First-principles data

In₂Zr₂TiS₆ (C2/m) / r2SCAN / net magnetization: 0.00 μB/atom
Na₄UZr₃Te₈ (R3̄m) / r2SCAN+rVV10 / net magnetization: 0.00 μB/atom
K₂PtC₂ (P3̄m1) / r2SCAN / net magnetization: 0.00 μB/atom
Li5Pd4Pt (P4/m) / r2SCAN / net magnetization: 0.00 μB/atom
ThO₂ (Fm3̄m) / HSE06 / net magnetization: 0.00 μB/atom
CeGa (Cmcm) / LDA+SOC / net magnetization: 0.35 μB/atom
WCo₅ (P6̄2m), cell parameters taken from CuCo₅ / PBEsol / net magnetization: 0.57 μB/atom
Cr₂GeO₅ (Pmmn) / r2SCAN+U (remark: the magnetic order is undecided) / net magnetization: 0.00 μB/atom
CuCd₂TeO₆ (C2/m) / r2SCAN / net magnetization: 0.00 μB/atom
NaInMoF₆ (P312) / TASK / net magnetization: 0.22 μB/atom
MnB₂O₄ (Pbcn) / r2SCAN+U+rVV10 / net magnetization: 0.00 μB/atom
Li₂Ag₄Te₃ (P3m1) / r2SCAN+D4 / net magnetization: 0.00 μB/atom
Ti₂Ir₂CoCuAl₂ (P4̄m2), ferromagnetic alignment / PBEsol / net magnetization: 0.16 μB/atom
cubic BaFeO3 (Pm-3m) / rSCAN / net magnetization: 0.80 μB/atom; vs lab value: saturation moment per atom = 0.7 μB (cubic perovskite, powder, in a saturating field, magnetisation)
AgRuS3 (P21/c) / r2SCAN+rVV10 / net magnetization: 0.00 μB/atom
BaSr₃Ti₂Ge₂O₁₂ (P4/mmm) / r2SCAN+rVV10 / net magnetization: 0.00 μB/atom
LiMnAu₂ (Fm3̄m), two-up, two-down spin sequence / PBEsol+SOC / net magnetization: 0.00 μB/atom
Hf₅CrN₆ (C2/m) / LDA (remark: not the ground state) / net magnetization: 0.21 μB/atom
Ni₅Pt₆Zn (Cmmm) / r2SCAN / net magnetization: 0.54 μB/atom
SrRu₂SiBi₂ (R3̄m) / r2SCAN / net magnetization: 0.00 μB/atom
RbNa₂Np₂O₇ (P1̄) / r2SCAN+U / net magnetization: 0.00 μB/atom
Rb2CrNpSe4 (P2/m) / r2SCAN+rVV10 / net magnetization: 0.88 μB/atom
Hf₂Co₃Ga₄ (Fmmm) / r2SCAN / net magnetization: 0.00 μB/atom
Li3CoO4 (Cmmm), on the lattice of Li3IrO4 / OFR2 / net magnetization: 0.25 μB/atom